Computed values

Within r2SCAN with HSE06 band edges, N on the O site in Ti3O3N2 (Cm) (2a site (0.11, 0, 0.18), in equilibrium with the host's decomposition products) is found to have a formation energy E_f of the defect with charge +3 for a Fermi level at the top of the valence band of -1.99 eV, a formation energy E_f of the defect with charge +2 for a Fermi level at the top of the valence band of -0.70 eV and a formation energy E_f of the defect with charge -1 for a Fermi level at the top of the valence band of 2.08 eV. The (100) surface of Au4In2SnSb (I4/mmm) (8.4 Å film) was studied in r2SCAN meta-GGA (remark: doubtful), where its mean density of states in a window of roughly ±0.2 eV centred on E_F equals 0.357 states/eV per atom. Ge3Si2C (P3m1) (biaxial ε_∥ = +0.5%, (10-10) plane) was studied in GFN1-xTB (tight binding), where its wavenumber of the lowest-lying optical phonon at the Brillouin zone centre (negative if imaginary) equals 56.71 1/cm. CaCu2S2 (P-3m1) was studied in r2SCAN meta-GGA, where its magnitude of the Cu quadrupole coupling constant equals 5.38 MHz, its highest Cu NQR frequency equals 2.69 MHz, its principal EFG component V_zz at the S site equals -0.138 ×10²¹ V/m², its sulfur electric field gradient (EFG) asymmetry parameter equals 0.00, its magnitude of the S quadrupole coupling constant equals 0.232 MHz and its highest S NQR frequency equals 0.116 MHz. Se-site P in pyrite-type MgSe2 (under the most favorable growth conditions for the defect) was studied in r2SCAN with HSE06 band edges, where its formation energy E_f of the defect with charge -1 for a Fermi level at the top of the valence band equals 3.40 eV. Within r2SCAN+rVV10 with HSE06 band edges, Te vacancy in Cu2Al2Te3Se (C2) (site 2a at 0 0.74 0, in the growth that favours it most) (remark: further charges may be stable) is found to have an E_form (E_F at midgap) of 2.82 eV. Fe3Pt13 (Amm2) was studied in r2SCAN meta-GGA, where its maximum ρλ over the transport axes equals 15.2 ×10⁻¹⁶ Ω m² and its transport spin polarization P_t equals 51 %. BiSiSe3 (R-3) was studied in r2SCAN+rVV10, where its mean Bi on-site force constant equals 90 N/m, its mean Si on-site force constant equals 248 N/m and its mean Se on-site force constant equals 106 N/m. Within r2SCAN meta-GGA, ZrCo2RuB (P4/mmm) is found to have a CIELAB lightness L* of 78, an a* of -1, a CIELAB yellow-blue coordinate b* of -1 and a CIELAB chroma of 2. Within r2SCAN meta-GGA, La6AuGa (I4/mmm) is found to have an E_form of -0.36 eV/atom. NaTl2F3 (Immm) was studied in HSE06 hybrid DFT, where its calculated band-gap energy equals 2.53 eV. Ba7Ta2Nb4O21 (R-3m) was studied in HSE06 hybrid DFT, where its calculated energy gap for one spin direction equals 4.25 eV. Within HSE06 hybrid DFT, Mg2Ni3PdAl2 (I4mm) is found to have an E_form of -0.59 eV/atom. MgGeO3 (R32) was studied in r2SCAN+D3(BJ)-ATM, where its atomic volume equals 9.5 Å3/atom. In experiments on MgGeO3 (C2/c), the volume is 10.88 Å³/atom (293 K, diffraction). Y2Pd9Ag (P4/mmm) was studied in r2SCAN meta-GGA, where its number of electrons in occupied 4d states per Y atom equals 1.9, its Y 4d-band center vs. E_F (occupied states) equals -2.86 eV, its number of electrons in occupied 4d states per Pd atom equals 9.4, its Pd 4d-band center vs. E_F (occupied states) equals -2.45 eV, its number of electrons in occupied 4d states per Ag atom equals 9.8 and its Ag 4d-band center vs. E_F (occupied states) equals -4.28 eV. Ca2Mg3Sn4 (Cmce) was studied in r2SCAN meta-GGA, where its principal EFG component V_zz at the Ca site equals 0.50 ×10²¹ V/m², its calcium electric field gradient (EFG) asymmetry parameter equals 0.92, its magnitude of the Ca quadrupole coupling constant equals 0.496 MHz and its highest Ca NQR frequency equals 0.097 MHz. Bi6Po2Te4Se3 (C2/m) was studied in r2SCAN+D4, where its calculated smallest direct gap equals 0.44 eV. La2Cu3AgAs4 (P-4m2) was studied in r2SCAN meta-GGA, where its DOS(E_F) equals 0.13 per eV per atom. CrCoIrPdPtZn3 (P4mm) was studied in r2SCAN meta-GGA, where its net magnetic moment μ equals 0.23 μB/atom. La2TeS2 (P-3m1) was studied in r2SCAN+rVV10, where its energy separation between the two highest valence bands equals 0.22 eV. Within HSE06 hybrid DFT, the random-alloy phase of Cr0.062Zr0.938O2 (P2_1/c) is found to have a calculated band-gap energy of 2.74 eV. ordered Mg0.25Zn0.75Pt (I4/mmm) was studied in PET-OMAD-S (machine-learned potential), where its E_form equals -0.64 eV/atom. Er on Mo's site in ErMoO4Cl (C2/m) was studied in r2SCAN with HSE06 band edges (remark: 4f levels left out), where its charge-state transition level (+1/0) referenced to the VBM equals 0.50 eV, its charge-state transition level (+1/0) under the CBM equals 3.26 eV, its charge-state transition level (-2/-3) referenced to the VBM equals 2.16 eV and its charge-state transition level (-2/-3) under the CBM equals 1.60 eV. MgSe2O7 (P-1) was studied in r2SCAN meta-GGA, where its average Mg Bader charge equals 1.79 e, its average Se Bader charge equals 2.98 e and its average O Bader charge equals -1.11 e. Within optB88-vdW, LaNiSb (P6_3/mmc) is found to have an E_form of -0.90 eV/atom. Within r2SCAN+rVV10, Ag2CdSnSe2S2 (Fmm2) is found to have a percent change in lattice parameter a per 1% change in volume of 0.39, a Δb/b (%) per 1% ΔV/V of 0.30 and a Δc/c_0 in percent at a ΔV/V_0 of 1% of 0.32. Within r2SCAN meta-GGA, La6CoIrAu2 (P2_1/c) is found to have a maximum ρλ over the transport axes of 32.3 ×10⁻¹⁶ Ω m². Within r2SCAN meta-GGA, TiNi2Si6 (Immm) (biaxial ε_∥ = -1%, (010) plane) is found to have a mean density of states in a window of roughly ±0.2 eV centred on E_F of 0.387 states/eV per atom, a strain energy of 1.827 meV atom⁻¹ and an average of the two in-plane principal stresses (tension taken as positive) of -2.148 GPa. TiGe (P2_13) (at the lattice parameters of CrGe) was studied in DFT (PBEsol), where its wavenumber of the lowest-lying optical phonon at the Brillouin zone centre (negative if imaginary) equals 52.76 1/cm. Within vdW-DF2, AcSBr (P4/nmm) is found to have an atomic volume of 34.4 Å3/atom. Ba3Si2O5Br4 (P42_12) was studied in an estimate of Ce³⁺'s light (PBEsol ΔSCF and a learned potential's force constants) (remark: in a strongly distorted host), where its estimated Stokes shift of the Ce³⁺ emission equals 0.18 eV and its estimated FWHM of each of the two Ce³⁺ emission bands at room temperature equals 161 meV. BiRhTe (Pmn2_1) was studied in r2SCAN meta-GGA, where its maximum ρλ over the transport axes equals 68.6 ×10⁻¹⁶ Ω m².